Simulation summary

Q: What does a Pourbaix diagram (r2SCAN, with tabulated energies of ions and oxides) give for Al<sub>5</sub>Se<sub>8</sub> [#216] (pH: 7)?
A: The Pourbaix decomposition energy at pH 7 and 1.23 V is 4.30 eV per atom and the mole fraction of constituent elements other than O and H leached or evolved as gas at 1.23 V, pH 7 is 62 %.